When Na2Ni(CO3)(SO4) in P21/m is calculated with r2SCAN+U, the average Bader charge of Na is 0.90 e, the average Bader charge of Ni is 1.38 e, the average Bader charge of C is 2.37 e, the average Bader charge of S is 4.08 e and the average Bader charge of O is -1.38 e.
When P-4m2 InGaP2(100) [zincblende (110)] on P63cm GdInO3(11-20) is calculated with r2SCAN+rVV10, the ideal work of separation (W_sep) is 1.05 J/m^2, the shortest nearest-neighbor distance across the interface is 1.90 Å and the interfacial dipole is 0.87 eV.
When an anti-ThCr2Si2-type Gd₂BiO₂(101)/triclinic In₄Sn₃O₁₂(001) junction is calculated with r2SCAN+rVV10 (remark: this method failed a lab check: work of separation), the ideal work of separation (W_sep) is 1.83 J/m^2.
When monoclinic LaAsO₃ in P2₁/c, no. 14 is calculated with r2SCAN, the average self-force constant of La is 174 N/m, the average self-force constant of As is 449 N/m and the average self-force constant of O is 187 N/m.
We ran r2SCAN+rVV10 on triclinic AuPbAg₂Cl₆ in P1̄, no. 2 and found that its nearest-neighbour bond length d(Au–Cl) is 2.43 Å, its nearest-neighbour bond length d(Ag–Cl) is 2.54 Å and its nearest-neighbour bond length d(Pb–Cl) is 2.84 Å.
We ran HSE06+SOC on electrons in struvite-type KMgAsO₄·6H₂O and found that its peak τ-scaled power factor σS²/τ at 300 K is 3.0 ×10¹⁰ W/(m K² s), its peak τ-scaled power factor σS²/τ at 600 K is 8.4 ×10¹⁰ W/(m K² s) and its peak τ-scaled power factor σS²/τ at 900 K is 15 ×10¹⁰ W/(m K² s).
We ran HSE06 on orthorhombic AlZr₃Te in Cmcm, no. 63 and found that its formation energy from the elements is -0.5 eV/atom.
When monoclinic ZnHg₂Te₃ in Cc, no. 9 is calculated with HSE06, the calculated direct band gap is 0.58 eV, the calculated energy gap including spin-orbit interaction is 0.28 eV, the D_calc is 7.11 g/cc and the formation energy with respect to competing phases is 5 meV/atom.
We ran r2SCAN+rVV10 on a cubic ZnSe(100)/tetragonal Cu₂ZnGeSe₄(001) junction and found that its ideal work of separation (W_sep) is 1.13 J/m^2, its shortest nearest-neighbor distance across the interface is 2.37 Å and its interfacial dipole is 0.608 eV.
When TaSn2S4Se2 in P3m1 is calculated with rev-vdW-DF2, the DOS near EF (about ±0.2 eV) is 0.313 states/eV per atom.
When rhombohedral Al₆PtDy₂Si₄ in R3̄m, no. 166 is calculated with r2SCAN, the volume per atom is 19 A^3/atom. As measured, it has a volume of 19.37 Å³/atom (293 K, diffraction).
We ran r2SCAN on triclinic Mo₅V₂Ti₂ in P1, no. 1 and found that its number of electrons in occupied 3d states per Ti atom is 2.8, its centre of gravity of the occupied Ti 3d states with respect to the Fermi energy is -1.58 eV, its number of electrons in occupied 3d states per V atom is 3.8, its centre of gravity of the occupied V 3d states with respect to the Fermi energy is -1.48 eV, its number of electrons in occupied 4d states per Mo atom is 5.3 and its centre of gravity of the occupied Mo 4d states with respect to the Fermi energy is -2.22 eV.